Simulation summary

With DFT (r2SCAN), we obtain for SrMn2As2 in I4/mmm a bulk over shear modulus of 2.31, a longitudinal sound speed of 3.91 km/s, a transverse sound speed of 2.05 km/s, a mean sound speed of 2.29 km/s, a Debye temperature of 244 K and a minimum lattice thermal conductivity of 0.57 W/(m K). In experiments on SrMn2As2 (trigonal CaAl2Si2-type, P-3m1), the Debye temperature is 303 K (single crystal, calorimetric, heat capacity). Calculations on Er2Ni2Sn in P4/mbm with DFT (r2SCAN) (remark: metallic, and in good metals electrons carry most of the heat) yield a bulk over shear modulus of 2.46, a longitudinal sound speed of 3.89 km/s, a transverse sound speed of 2.00 km/s, a mean sound speed of 2.24 km/s, a Debye temperature of 250 K and a minimum lattice thermal conductivity of 0.62 W/(m K). Calculations on half-Heusler ScPdBi with DFT (r2SCAN) yield a bulk over shear modulus of 2.34, a longitudinal sound speed of 4.14 km/s, a transverse sound speed of 2.16 km/s, a mean sound speed of 2.42 km/s, a Debye temperature of 255 K and a minimum lattice thermal conductivity of 0.59 W/(m K). Calculations on ZrMn3Rh4 in Im-3m with DFT (r2SCAN) (remark: metallic, and in good metals electrons carry most of the heat) yield a bulk over shear modulus of 2.17, a longitudinal sound speed of 5.58 km/s, a transverse sound speed of 2.98 km/s, a mean sound speed of 3.33 km/s, a Debye temperature of 403 K and a minimum lattice thermal conductivity of 1.1 W/(m K).